First-principles data

* V5S8 (space group P-1): DFT (r2SCAN) energy above the ground-state hull 26 meV per atom, cohesive energy 4.79 eV per atom, total density of states (TDOS) at E_F 0.28 per eV per atom, Sommerfeld parameter γ from the bare DOS at E_F 8.7 mJ/(mol K²), ρ 3.75 g cm⁻³; vs experimental value: V5S8 (C2/m): density = 3.9 g/cm³ (single crystal, F2/m setting, measured density)
* Ti₆Zn₅Al (space group Cmmm): DFT (r2SCAN) energy above the ground-state hull 50 meV per atom, cohesive energy 3.50 eV per atom, total density of states (TDOS) at E_F 0.61 per eV per atom, Sommerfeld parameter γ from the bare DOS at E_F 17.4 mJ/(mol K²), ρ 5.77 g cm⁻³
* Ir3Co2 (space group I4/mmm): PBEsol+DMFT electronic specific heat coefficient 31.545 mJ/(mol K²)
* Hf₄Zn₃Ga (space group Pmm2): DFT (r2SCAN) energy above the ground-state hull 36 meV per atom, cohesive energy 4.40 eV per atom, total density of states (TDOS) at E_F 0.68 per eV per atom, Sommerfeld parameter γ from the bare DOS at E_F 12.72 mJ/(mol K²), ρ 11.2 g cm⁻³, DFT+SOC formation energy -0.310 eV per atom
* GaSiO₃ (space group P3̄1m): r2SCAN, harmonic, at constant volume harmonic heat capacity C_V at 298 K (r2SCAN) 79.5 J/(mol K)
* Ba₂Pt₄BiSb₃ (space group P4̄m2): r2SCAN+rVV10 energy above the ground-state hull 14 meV per atom, cohesive energy 4.82 eV per atom, total density of states (TDOS) at E_F 0.47 per eV per atom, Sommerfeld parameter γ from the bare DOS at E_F 11.1 mJ/(mol K²), ρ 11.07 g cm⁻³, DFT+SOC formation energy -0.793 eV per atom
* Co₅Pd₄Ni (space group P3m1): PBEsol+DMFT electronic specific heat coefficient 260.1 mJ/(mol K²)
* NiNbO4 (space group C2/m), (001) surface, 6.1 Å film: PBEsol+DMFT electronic specific heat coefficient 33.642 mJ/(mol K²)
* DyFe₄Si₂ (space group Pnnm): DFT (r2SCAN) energy above the ground-state hull 21 meV per atom, total density of states (TDOS) at E_F 0.42 per eV per atom, Sommerfeld parameter γ from the bare DOS at E_F 6.93 mJ/(mol K²), ρ 7.40 g cm⁻³, total magnetic moment without the 4f contribution 9.14 μB per formula unit
* Ca₂Ni₃Al₉ (space group Cmcm): DFT (r2SCAN) energy above the ground-state hull 2 meV per atom, cohesive energy 4.10 eV per atom, total density of states (TDOS) at E_F 0.18 per eV per atom, Sommerfeld parameter γ from the bare DOS at E_F 6.0 mJ/(mol K²), ρ 3.75 g cm⁻³
* Ag4Te3 (space group Fd-3m): r2SCAN+rVV10 energy above the ground-state hull 133 meV per atom, cohesive energy 2.82 eV per atom, total density of states (TDOS) at E_F 0.19 per eV per atom, Sommerfeld parameter γ from the bare DOS at E_F 3.08 mJ/(mol K²), ρ 6.88 g cm⁻³, DFT+SOC formation energy 0.069 eV per atom
* LaGe5 (space group Immm): DFT (r2SCAN) energy above the ground-state hull 117 meV per atom, cohesive energy 4.15 eV per atom, total density of states (TDOS) at E_F 0.43 per eV per atom, Sommerfeld parameter γ from the bare DOS at E_F 6.06 mJ/(mol K²), ρ 6.56 g cm⁻³
* La₂MgRh₅B₂ (space group P4/mbm): DFT (r2SCAN) energy above the ground-state hull 55 meV per atom, cohesive energy 5.58 eV per atom, total density of states (TDOS) at E_F 0.34 per eV per atom, Sommerfeld parameter γ from the bare DOS at E_F 8.0 mJ/(mol K²), ρ 8.87 g cm⁻³
* Sr₂Mn₁₂As₇ (space group P6̄): DFT (r2SCAN) energy above the ground-state hull 96 meV per atom, cohesive energy 3.48 eV per atom, total density of states (TDOS) at E_F 0.49 per eV per atom, Sommerfeld parameter γ from the bare DOS at E_F 24.4 mJ/(mol K²), ρ 6.15 g cm⁻³
* NaCrSeS (space group R3m): DFT (r2SCAN) vibrational contribution to the entropy at 50 K 7.6 J/(mol K), vibrational contribution to the entropy at 100 K 32.4 J/(mol K), vibrational contribution to the entropy at 200 K 81.6 J/(mol K), vibrational contribution to the entropy at 298 K 117.2 J/(mol K), vibrational contribution to the entropy at 600 K 184.0 J/(mol K), vibrational contribution to the entropy at 1000 K 234.0 J/(mol K)
* NiP₂ (space group Pnnm): DFT (r2SCAN) lowest zone-centre optic mode frequency (negative when imaginary) 174.4 cm^-1, direction-averaged CLTE at 300 K 7.297 10⁻⁶/K, Gruneisen gamma at 300 K 1.317, C_p at 300 K 63.00 J/(mol K), entropy (298.15 K) 57.45 J/(mol K); vs experimental value: NiP2 (C2/c): standard entropy = 73.3 J/(mol K) (298 K); NiP2 (cubic pyrite type, Pa-3): heat capacity = 66.96 J/(mol K) (ceramic, 303.64 K, calorimetry with 4He cooling)